DFT results

Crystal & Symmetry & Case & Functional & Result & measured \\
\hline
rock-salt TiN & Fm-3m & - & DFT (PBEsol) & ν$_H$ 0.222; longitudinal acoustic velocity (polycrystalline average) 10.19 km/s; aggregate shear-wave velocity V$_S$ 6.090 km/s; θ$_D$ from elastic constants 954.1 K & Poisson's ratio 0.23 (298 K), longitudinal speed of sound 9.4 km/s (Brillouin scattering), transverse speed of sound 5.72 km/s (Brillouin scattering), Debye temperature 636 K (B1, calorimetric, computed per mole of metal atoms, not per mole of all atoms, low-temperature specific heat) \\
CsAu & Pm-3m & -1.2% biaxial strain in the (110) plane & DFT (PBEsol) & ν$_H$ 0.281; longitudinal acoustic velocity (polycrystalline average) 1.894 km/s; aggregate shear-wave velocity V$_S$ 1.045 km/s; θ$_D$ from elastic constants 105.9 K & unstrained CsAu (CsCl type, Pm-3m): Debye temperature 72 K (from Moessbauer data, at 1 bar, Au-197 Moessbauer) \\
B20 AlPt & - & - & DFT (PBEsol) & ν$_H$ 0.324; longitudinal acoustic velocity (polycrystalline average) 4.939 km/s; aggregate shear-wave velocity V$_S$ 2.518 km/s; θ$_D$ from elastic constants 345.1 K & - \\
cubic boron nitride & - & - & DFT (PBE) & ν$_H$ 0.117; Vickers hardness H$_V$ from an empirical formula 57.62 GPa; longitudinal acoustic velocity (polycrystalline average) 15.94 km/s; aggregate shear-wave velocity V$_S$ 10.50 km/s; θ$_D$ from elastic constants 1888 K & Poisson's ratio 0.15 (cubic), Knoop hardness 4700 kgf/mm² (cubic, 298 K), longitudinal speed of sound 16365 m/s, or 16.365 km/s (cubic, polycrystal, sintered single-phase compact), transverse speed of sound 11200 m/s, or 11.2 km/s (zinc blende, orientational average, inelastic X-ray scattering), Debye temperature 1700 K (zincblende, derived from infrared spectrum, infrared spectroscopy) \\
TiRh3 & Pm-3m & - & DFT (LDA) & ν$_H$ 0.269; longitudinal acoustic velocity (polycrystalline average) 6.589 km/s; aggregate shear-wave velocity V$_S$ 3.701 km/s; θ$_D$ from elastic constants 515.5 K & Debye temperature 526 K (calorimetric) \\
A15 Ti3Hg & Pm-3n & - & DFT (PBEsol) & ν$_H$ 0.257; longitudinal acoustic velocity (polycrystalline average) 5.255 km/s; aggregate shear-wave velocity V$_S$ 3.007 km/s; θ$_D$ from elastic constants 388.4 K & - \\
rock-salt SnTe & Fm-3m & - & DFT (PBEsol) & ν$_H$ 0.229; longitudinal acoustic velocity (polycrystalline average) 3.708 km/s; aggregate shear-wave velocity V$_S$ 2.197 km/s; θ$_D$ from elastic constants 231.2 K & Poisson's ratio 0.267 (isotropic average of measured elastic constants), longitudinal speed of sound 3250 m/s (ultrasonic pulse echo), transverse speed of sound 1838 m/s, Debye temperature 150 K (rock salt, 300 K) \\